Cu$_3$FeGaO$_9$Rh$_3$ [P3m1]
functional: r²SCAN+U+rVV10
volume: 11 Å³ per atom

V4GePN2 [P-6m2]
functional: DFT (r2SCAN)
volume: 11 Å³ per atom

FLuSe [P4/nmm]
functional: PET-MAD-S 1.6 (machine-learned potential)
volume: 17 Å³ per atom

sodium peroxide [C2/m]
functional: hybrid DFT (HSE06)
volume: 14 Å³ per atom
experiment: NaO (P-62m): volume 12.40 Å³/atom (diffraction)

pyrite-type PtP2 [Pa-3]
functional: DFT (r2SCAN)
volume: 16 Å³ per atom
experiment: volume 15.40 Å³/atom (diffraction)

AsTe$_2$Zn$_3$ [P6$_3$mc]
functional: r²SCAN+rVV10
volume: 26 Å³ per atom

InS$_3$Sm [Pmc2$_1$]
functional: DFT (r2SCAN)
volume: 23 Å³ per atom

Pb2CdSSe2 [I4mm], +0.8% biaxial strain in the (001) plane
functional: DFT (r2SCAN)
volume: 27 Å³ per atom

AlTi$_2$ [Cmcm]
functional: PET-OMat-S (machine-learned potential)
volume: 17 Å³ per atom

HfIr3Te2 [P-3m1]
functional: r²SCAN+D4
volume: 20 Å³ per atom

Cu$_2$NiO$_3$ [P$\bar{1}$]
functional: r²SCAN+U+rVV10
volume: 10 Å³ per atom

KS$_6$U$_2$ [Immm]
functional: DFT (r2SCAN)
remark: doubtful: this method may have relaxed the cell to another structure than the given one
volume: 25 Å³ per atom

chalcopyrite copper gallium diselenide
functional: MS1
volume: 22 Å³ per atom
experiment: volume 21.76 Å³/atom (293 K, diffraction)

PdPt$_2$Si$_4$ [R$\bar{3}$m]
functional: DFT (PBEsol)
volume: 16 Å³ per atom

C$_6$H$_9$BBr$_3$P [P2$_1$/c]
functional: r²SCAN+rVV10
volume: 14 Å³ per atom
experiment: volume 14.34 Å³/atom (143 K, diffraction)

gamma-Si3N4 [Fd-3m]
functional: vdW-DF2
volume: 9 Å³ per atom
experiment: Si3N4 (P63/m): volume 10.40 Å³/atom (295 K, diffraction)

Br$_4$NbOTl [C2], pressure: 3 GPa
functional: rVV10
volume: 25 Å³ per atom

CaLa3Co2O8 [Cm]
functional: r²SCAN+U
volume: 13 Å³ per atom

Co$_{10}$RhRu$_5$ [C222]
functional: PET-OMat-S (machine-learned potential)
volume: 12 Å³ per atom

In$_2$Nb$_5$ [C2/m]
functional: DFT (r2SCAN)
volume: 19 Å³ per atom

AgHfNZr$_2$ [P4/mmm]
functional: DFT (r2SCAN)
volume: 18 Å³ per atom

InAlS3 [Cmc21]
functional: r²SCAN+rVV10
volume: 22 Å³ per atom

BSn$_3$Zr$_5$ [P6$_3$/mcm], +1% strain applied along the [1$\bar{1}$00] axis
functional: DFT (PBEsol)
volume: 20 Å³ per atom

CGaLaScY [Pmmm]
functional: PET-OMat-S (machine-learned potential)
volume: 23 Å³ per atom

C$_6$H$_{10}$Br$_4$FeN$_2$ [P2$_1$/m]
functional: r²SCAN+rVV10
volume: 13 Å³ per atom
experiment: volume 14.25 Å³/atom (294 K, diffraction)

AgGaZr [C2/m]
functional: DFT (PBEsol)
volume: 18 Å³ per atom

Br$_4$MgMn [P2/m]
functional: r²SCAN+U+rVV10
volume: 27 Å³ per atom

Ac3OsBr3 [P21/m]
functional: r²SCAN+rVV10
volume: 37 Å³ per atom

HfNi2Ru4Zn [Amm2], -0.75% biaxial strain in the (001) plane
functional: HSEsol
volume: 13 Å³ per atom

LuO$_6$PaRa$_2$ [Fm$\bar{3}$m]
functional: PBE0
volume: 17 Å³ per atom

Sm2As4O9 [P-1]
functional: DFT (r2SCAN)
volume: 15 Å³ per atom

Ag$_2$Br$_6$Th [P$\bar{3}$1m]
functional: optB88-vdW
volume: 31 Å³ per atom